Simulation summary

compound	space group	method	result	measured
B2 ScCu	Pm-3m	PBEsol	mean atomic volume 16.5 Å³/atom	volume = 17.26 Å³/atom (diffraction)
TiSnO4	C2/m	r²SCAN+rVV10	E$_{form}$ -2.58 eV per atom	-
PdCuSn$_{2}$	No. 164	PBEsol	lowest optical phonon frequency at Γ (imaginary shown as negative) 120.2 cm⁻¹; phonon-induced electrical resistivity parallel to the basal plane at 300 K 7.424 μΩ cm; phonon-limited electrical resistivity ρ$_{c}$ at 300 K 12.12 μΩ cm; electron-phonon coupling constant λ 0.365; conduction-electron mean free path at 300 K 12.49 nm	-
BN	No. 216	vdW-DF-cx	D$_{calc}$ 3.48 g/cm^3; energy above the convex hull of competing phases -1194 meV per atom	density = 3.48 g/cm³ (cubic, zincblende, theoretical density)
YAcCF$_{2}$	No. 156	r²SCAN+rVV10	mean atomic volume 17.3 Å³/atom	-
Si$_{2}$H$_{5}$Cl$_{3}$	No. 8	r²SCAN+D4	D$_{calc}$ 1.39 g/cm^3; energy above the convex hull of competing phases 10 meV per atom	-
SnSbTe4	P-3m1	r²SCAN+rVV10	computed minimum direct band gap 0.31 eV	-
KCuAl$_{2}$Te$_{4}$	No. 40	r²SCAN+rVV10	mean atomic volume 31.3 Å³/atom	-